First-principles data

| Formula | Case | Method | Volume per atom [Å3/atom] | observed |
|---|---|---|---|---|
| rorisite (CaFCl) | (001)-plane biaxial strain: +1.5% | optB88-vdW | 17.3 | unstrained CaFCl (P4/nmm): volume = 17.23 Å³/atom (diffraction) |